## In2CrTiF8 (space group P-1)
r2SCAN+U+rVV10 shifted to the HSE06 gap results
refractive index in the long-wavelength limit: 1.95
electronic part of the relative permittivity (εel): 3.78
optical constant n at 589 nm: 2.07
optical anisotropy Δn in the long-wavelength limit: 0.190
double refraction for 589 nm light: 0.308
direct absorption onset at α = 1 μm⁻¹: 2.62 eV

## tetragonal Ba₃LaIn₄ (space group P4/mmm)
r2SCAN results
Ba 5d partial density of states at the Fermi level per eV per Ba atom: 0.33
La 5d partial density of states at the Fermi level per eV per La atom: 0.61
La 4f partial density of states at the Fermi level per eV per La atom: 0.064
In 5s partial density of states at the Fermi level per eV per In atom: 0.029
In 5p partial density of states at the Fermi level per eV per In atom: 0.40

## orthorhombic Rb₃AgAu₃ (space group Imm2)
r2SCAN, from the optical spectrum results
conduction-electron plasma energy: 2.79 eV

## orthorhombic HfGe (space group Cmcm)
r2SCAN results
computed band-gap energy (incl. SOC): 0.00 eV
measured: HfGe (Pnma): band gap = 0 eV (metallic, no gap)

## rhombohedral SrGe₂P₂ (space group R3̄m), at 600 kelvin
r2SCAN+rVV10 results
a-axis lattice thermal conductivity of a single 100 nm grain: 2.9 W/mK
lattice contribution to the thermal conductivity along b within one grain of size 100 nm: 2.9 W/mK
intragranular κ_lat along the c axis (grain size 100 nm): 1.3 W/mK

## monoclinic Zr₂CuGa₂ (space group C2/m)
r2SCAN results
Ga 4p orbital occupancy per atom: 2.6
band center ε_4p − EF of occupied Ga states: -2.48 eV

## P4/mbm YB4(100) on P-3m1 CaZn2As2(0001)
r2SCAN+rVV10 results
minimum interfacial distance: 2.04 Å
interfacial dipole shift: 0.19 eV

## orthorhombic RbZnAlAs₂ (space group Cmme)
r2SCAN+rVV10 results
cell volume per atom: 27 Å³ per atom

## monoclinic Pt₄AuIn (space group P2₁/m)
r2SCAN results
nearest-neighbour spacing d(Pt–Pt): 2.80 Å
closest Pt–Au contact distance: 2.81 Å
closest Pt–In contact distance: 2.81 Å

## tetragonal Co₂RuGa₄ (space group I4/mmm)
r2SCAN results
cell volume per atom: 14 Å³ per atom

## monoclinic Mg₂BN₂Br (space group C2/c)
HSE06 results
formation energy per atom: -1.2 eV atom⁻¹

## KZnF₃ (100) grown on Ca₄Al₆O₁₃ (100)
r2SCAN+rVV10 with HSE06 band edges results
ΔEv (film relative to the substrate): 0.13 eV
ΔEc (film relative to the substrate): 0.91 eV

## monoclinic In₃TeBr₇ (space group Cm)
r2SCAN+rVV10 results
computed energy gap: 2.1 eV

## rhombohedral Bi₂MnHfO₆ (space group R3)
r2SCAN+U results
magnetic moment per atom: 0.0 μB/atom

## monoclinic RbCrMoF₆ (space group C2/c)
r2SCAN+U results
absolute value of the nuclear quadrupole coupling constant of chromium: 26.5 MHz
maximum chromium nuclear quadrupole resonance (NQR) frequency: 13.4 MHz
electric field gradient Vzz at Mo: 4.04 ×10²¹ V/m²
(Vxx − Vyy)/Vzz at the Mo site: 0.34
absolute value of the nuclear quadrupole coupling constant of molybdenum: 2.15 MHz
maximum molybdenum nuclear quadrupole resonance (NQR) frequency: 0.632 MHz

## MgRu–amorphous HfO₂ interface
r2SCAN results
remark: a learned potential made the glass; this method failed a lab check: effective work function on HfO₂
metal gate effective work function: 3.351 eV

## monoclinic LiCuFeSnS₄ (space group Pm), (100) surface plane
r2SCAN results
surface energy: 0.2 J/m^2

## matlockite-type BaBrF
r2SCAN+rVV10 results
formation energy per atom: -3.5 eV atom⁻¹

## cubic Li₃NbO₄ (space group I4̄3m), v_O, on the 24g position, fractional coordinates 0.12, 0.12, 0.64
r2SCAN with HSE06 band edges results
remark: further charges may be stable
unpaired-spin count for q = +2: 0.00
unpaired-spin count for q = +1: 1
unpaired-spin count for q = 0: 0.00

## trigonal Ti₃Si₃CN₅ (space group P3m1)
TASK results
computed energy gap: 0.0 eV

## monoclinic AgFeF₅ (space group C2/c)
r2SCAN+U results
saturation magnetization: 0.46 T

## TiSO4 (space group Fmm2)
r2SCAN+U+rVV10 results
cell volume per atom: 16 Å³ per atom

## 2H-WS2 (space group P63/mmc), Ti on W's site
HSE06 results
(0/1−) defect level above the top of the valence band: 0.16 eV
(0/1−) defect level below the bottom of the conduction band: 1.35 eV
(1−/2−) defect level above the top of the valence band: 0.63 eV
(1−/2−) defect level below the bottom of the conduction band: 0.88 eV

## orthorhombic Ag₂BiO₃ (space group Pnn2)
r2SCAN results
shear modulus μ: 13 GPa
Young's modulus: 37 GPa

## monoclinic NaZnPuO₅ (space group C2/c)
r2SCAN results
computed energy gap: 1.5 eV

## monoclinic NdTiTaO₆ (space group Pc)
r2SCANh results
formation energy per atom: -3.5 eV atom⁻¹

## orthorhombic ordered Cd₀.₂₅Hg₀.₇₅Se (space group Pmn2₁), Sb_Hg (site 2 of 2), doped with 8.33% antimony
r2SCAN results
lattice parameter along the a axis: 8.756 Å
cell parameter along the b axis: 7.586 Å
cell parameter along the c axis: 7.202 Å
average nearest-neighbor distance at the 4-coordinate dopant site: 2.792 Å
ΔV/V (per-atom volumes): 1.594 %

## Mg2Co2Al (space group Immm)
r2SCAN results
highest spin moment in any atom-centred sphere: 1.33 Bohr magnetons

## tetragonal Sr₂MgRh₂ (space group P4/mbm)
r2SCAN results
computed energy gap: 0.0 eV

## D019 Fe₃Ge
r2SCAN results
reflectance (λ = 450 nm): 53 %
reflectance (λ = 550 nm): 54 %
reflectance (λ = 633 nm): 55 %
reflectance (λ = 650 nm): 55 %

## tetragonal Ru₂NiCu (space group P4/mmm)
PBEsol+DMFT results
largest persistent d-electron local moment in the paramagnet: 0.261 Bohr magnetons
largest instantaneous d-shell magnetic moment: 1.591 Bohr magnetons

## InGaSb₂ (100) [zincblende (110)] grown on HgCdTe₂ (112) [zincblende (110)], coincidence cell 4
r2SCAN+rVV10 results
remark: not checked against measurements
ΔEv (film relative to the substrate): 0.35 eV
ΔEc (film relative to the substrate): 0.15 eV